| formula | space group | system | experiment | method | result |
|---|---|---|---|---|---|
| tetragonal ScZrCN | P4/nmm | - | - | DFT (r2SCAN) | magnetic moment 0.00 μB/atom |
| rhombohedral Y2C (diyttrium carbide) | R-3m | -3% (0001) biaxial strain, out-of-plane dimension fixed | unstrained Y2C (R-3m): resistivity 217 μΩ cm (polycrystal, 300 K) | DFT (PBEsol) | electron-phonon resistivity at 300 K 40.0 μΩ·cm |